Calculations on Mo$_{3}$Fe$_{9}$Ga$_{4}$Al$_{2}$ [Pmmn, orthorhombic] with LDA yield a mean atomic volume of 11.5 Å³/atom.
Calculations on KCaO6(O2) [I-4c2] with r2SCAN yield a mean atomic volume of 17.1 Å³/atom.
With r2SCAN, we obtain for K$_{2}$Ti$_{2}$O$_{5}$ [C2/m, monoclinic] a mean atomic volume of 15.6 Å³/atom.
Calculations on Eu$_{2}$OI$_{2}$ [Ibam, orthorhombic] with r2SCAN yield a mean atomic volume of 30.8 Å³/atom.
Calculations on CrB-type WB with PET-OMat-S (machine-learned potential) yield a mean atomic volume of 10.5 Å³/atom. In the lab, WB (I41/amd) shows a volume of 10.27 Å³/atom (diffraction).
With revPBE, we obtain for Hf$_{4}$CN$_{3}$ [Pm$\bar{3}$m, cubic] a mean atomic volume of 12.1 Å³/atom.
Calculations on Y$_{2}$Rh$_{3}$Sn$_{5}$ [Cmc2$_{1}$, orthorhombic] with PBE yield a mean atomic volume of 21.4 Å³/atom. As measured, it has a volume of 20.57 Å³/atom (diffraction).
With r2SCAN+D4, we obtain for BiTeF [P3m1, trigonal] a mean atomic volume of 25.1 Å³/atom.